Q: What does r²SCAN+rVV10 give for Li3In7P8 in I-4m2?
A: The hydrogenic donor binding energy is 7.5 meV, the orbit radius of a donor electron in the hydrogenic model is 71.3 Å and the total (electronic + ionic) dielectric constant ε_0 for screening of a point charge is 13.6.

Q: What does r2SCAN give for Fe₄NiPt₃ in No. 12?
A: The single-crystal elastic constant C46 is -12.9 GPa.

Q: What does HSE06 give for K₄PtO₄ in No. 87?
A: The theoretical energy gap is 0.96 eV.

Q: What does r2SCAN give for Fe₂Pd₈Te in No. 12?
A: The Fe 3d electron count per atom (filled states) is 6.3, the iron 3d band centre (filled states only, Fermi level at zero) is -4.06 eV, the Pd 4d electron count per atom (filled states) is 9.3, the palladium 4d band centre (filled states only, Fermi level at zero) is -2.95 eV, the Te 5s electron count per atom (filled states) is 1.7 and the tellurium 5s band centre (filled states only, Fermi level at zero) is -12.48 eV.

Task: estimate the r2SCAN result for SrMgPd₅P₂ in No. 123.
Answer: interband contribution to ε_2 at 0.5 eV 47, interband contribution to ε_2 at 0.75 eV 49, interband contribution to ε_2 at 1 eV 38, interband contribution to ε_2 at 1.25 eV 35, interband contribution to ε_2 at 1.5 eV 31 and interband contribution to ε_2 at 2 eV 19

Task: estimate the r2SCAN result for Zr₂VZn in No. 123.
Answer: zinc electric field gradient (EFG) asymmetry parameter 0.00, Zn quadrupolar coupling magnitude 1.71 MHz and highest pure quadrupole resonance frequency of zinc 0.514 MHz

Q: What does r2SCAN give for V₃W₃Al in No. 2?
A: The mean Bader basin volume V_Bader of V is 11.6 Å^3, the mean Bader basin volume V_Bader of W is 19.3 Å^3 and the mean Bader basin volume V_Bader of Al is 9.8 Å^3.

Experiment gives Pb2SnO4 (orthorhombic ambient phase, Pbam) a bulk modulus of 36 GPa (high-pressure powder X-ray diffraction).
Task: estimate the r2SCAN result for Pb2SnO4 in P42/mbc.
Answer: shear elastic modulus 15.1 GPa, elastic modulus (E) 41.6 GPa, Poisson ratio 0.38, crystallographic density D_x 8.06 g/cm3, bulk modulus of elasticity 56.8 GPa and universal elastic anisotropy (A_U) 19

Task: estimate the HSE06 result for Rb3LiU2Te6 in C2/m.
Answer: theoretical energy gap 1.92 eV

Task: estimate the r2SCAN result for Mg₄Rh₂GaSi in No. 187.
Answer: principal EFG component V_zz at the Ga site 12.1 ×10²¹ V/m², gallium electric field gradient (EFG) asymmetry parameter 0.00, Ga quadrupolar coupling magnitude 50.0 MHz, highest pure quadrupole resonance frequency of gallium 25.0 MHz, principal EFG component V_zz at the Si site 6.36 ×10²¹ V/m² and silicon electric field gradient (EFG) asymmetry parameter 0.00

Task: estimate the r2SCAN result for Li₂CuNpSe₄ in No. 10.
Answer: energy above the hull (EAH) 94 meV atom⁻¹, cohesive energy (E_coh) 3.82 eV atom⁻¹ and crystallographic density D_x 6.20 g/cm3

Q: What does r2SCAN give for NiPdTe₃ in No. 36?
A: The mean Bader basin volume V_Bader of Ni is 13.0 Å^3, the mean Bader basin volume V_Bader of Pd is 17.9 Å^3 and the mean Bader basin volume V_Bader of Te is 27.4 Å^3.

Q: What does r2SCAN give for Ca2Ag2In in C2/c?
A: The shear elastic modulus is 18.7 GPa, the elastic modulus (E) is 49.7 GPa, the Poisson ratio is 0.33, the crystallographic density D_x is 5.45 g/cm3, the bulk modulus of elasticity is 47.4 GPa and the universal elastic anisotropy (A_U) is 0.31.

Task: estimate the r²SCAN+rVV10 result for La6SnGe2Te3 in C2/m.
Answer: tellurium 5s band centre (filled states only, Fermi level at zero) -11.29 eV, Te 5p electron count per atom (filled states) 4.5 and tellurium 5p band centre (filled states only, Fermi level at zero) -3.03 eV

Task: estimate the r²SCAN+rVV10 with HSE06 band edges result for zinc replacing copper in KCuS in No. 62 (in the growth environment that most promotes this defect).
Answer: defect formation energy E^f for a mid-gap Fermi level 1.77 eV

Task: estimate the SCAN result for NbVIr2 in P4/mmm.
Answer: DOS near E_F (about ±0.2 eV) 0.796 states/eV per atom and average electron speed at the Fermi level 4.275 10⁵ m/s

Q: What does GLLB-SC give for Ga₂GeSe in No. 122?
A: The m_h* (harmonic average over directions) is 0.164 m₀.

Task: estimate the r²SCAN+rVV10 result for Cs₄Rb₂SbAs in No. 187.
Answer: electron effective mass m_n* (density of states) 0.20 m₀, effective density of states in the conduction band at 300 K 2.2e+18 cm^-3, E_CB2 − E_CB1 1.55 eV, effective mass (holes) 1.9 m₀, hole DOS mass m_dh 3.5 m₀ and effective density of states in the valence band at 300 K 1.6e+20 cm^-3

Q: What does r2SCAN give for ScTi₂NiIr₂Al₃ in No. 38?
A: The Ti quadrupolar coupling magnitude is 22.6 MHz, the highest pure quadrupole resonance frequency of titanium is 4.81 MHz, the principal EFG component V_zz at the Ni site is 3.59 ×10²¹ V/m², the nickel electric field gradient (EFG) asymmetry parameter is 0.21, the Ni quadrupolar coupling magnitude is 14.0 MHz and the highest pure quadrupole resonance frequency of nickel is 7.07 MHz.

Task: estimate the r²SCAN+rVV10 result for Hf₂TiS₆ in No. 12.
Answer: hole effective mass along [10−1] 0.30 m₀, m*_h (25° off [101]) 2.3 m₀ and m_h* along b 2.3 m₀

Q: What does r2SCAN give for Mg₇Ir₂Au₂ in No. 2?
A: The plasma frequency ω_p is 3.92 eV, the rms electron group velocity at E_F is 5.25 ×10⁵ m/s, the ρ_0 × λ is 18.4 ×10⁻¹⁶ Ω m², the minimum plasma frequency is 3.67 eV, the ħω_p (max) is 4.26 eV and the ρ_0λ along the best axis is 15.1 ×10⁻¹⁶ Ω m².

Task: estimate the ensemble Monte Carlo (on r²SCAN's valleys corrected by HSE06) result for MgGeAs₂ in No. 122.
Answer: E-field to attain 90% of max. electron velocity 5.3 kV/cm, average electron energy at 100 kV/cm 0.371 eV and average electron velocity over the first 50 nm at 100 kV/cm 1.33 10⁷ cm/s

Task: estimate the r²SCAN + SOC result for Tl₄YCl₇ in No. 12.
Answer: valence-band spin splitting Δ_v 0.00 meV, valence-band spin-splitting coefficient α 0.00 eV Å, energy separation of the spin-split conduction bands 0.00 meV and conduction band spin splitting parameter α_c 0.00 eV Å

Measurements on LiO (P63/mmc) at ambient pressure find an optical gap of 3.0 eV (powder, 295 K, UV/Vis diffuse reflectance).
Q: What does r2SCAN give for LiO in No. 136 (at 6 GPa)?
A: The theoretical lowest direct bandgap is 4.215 eV.

Q: What does Meep, on r²SCAN give for Au₄Tl₂Si in No. 12?
A: The WGP extinction ratio at 193 nm is 10.5 dB and the wire-grid transmittance T at λ = 193 nm is 23 %.

Q: What does r2SCAN give for ThRu₃C in No. 221 (remark: metallic, and in good metals electrons carry most of the heat)?
A: The κ_el at 300 K from the Wiedemann–Franz relation is 64 W/m·K, the ratio of bulk to shear moduli (K/G) is 2.12, the longitudinal acoustic velocity is 5.61 km/s, the sound velocity v_T (shear mode) is 3.02 km/s, the average sound velocity is 3.37 km/s, the Debye temperature θ_D is 408 K and the glass limit of κ_lat is 1.1 W/m·K.

Q: What does r²SCAN+rVV10 give for YScBr₃ in No. 12?
A: The minimum Sc–Br interatomic distance is 2.78 Å and the minimum Y–Br interatomic distance is 2.80 Å.

Q: What does HSE06 + SOC give for PtSiS in No. 29?
A: The intrinsic σ/τ at 900 K is 0.00015 ×10¹⁸ per Ω m s.

Q: What does r²SCAN+rVV10 give for C6H10N2Na2O10S2Zn in P21/c?
A: The shear elastic modulus is 14.5 GPa, the elastic modulus (E) is 37.3 GPa, the Poisson ratio is 0.29, the crystallographic density D_x is 2.22 g/cm3, the bulk modulus of elasticity is 27.8 GPa and the universal elastic anisotropy (A_U) is 0.79.

Q: What does r2SCAN give for Ba₂Se₂S in No. 36?
A: The formation energy from the elements is -1.88 eV atom⁻¹.

Q: What does r²SCAN+rVV10 with HSE06 band edges give for the orthorhombic Bi₂S₃(100)/trigonal Si₃N₄(10-10) interface?
A: The valence band offset (Bi₂S₃ relative to Si₃N₄) is 0.06 eV.

Task: estimate the r2SCAN result for Y₂Sc₃S₆ in No. 12.
Answer: mean Bader basin volume V_Bader of Y 14.6 Å^3, mean Bader basin volume V_Bader of Sc 10.6 Å^3 and mean Bader basin volume V_Bader of S 27.7 Å^3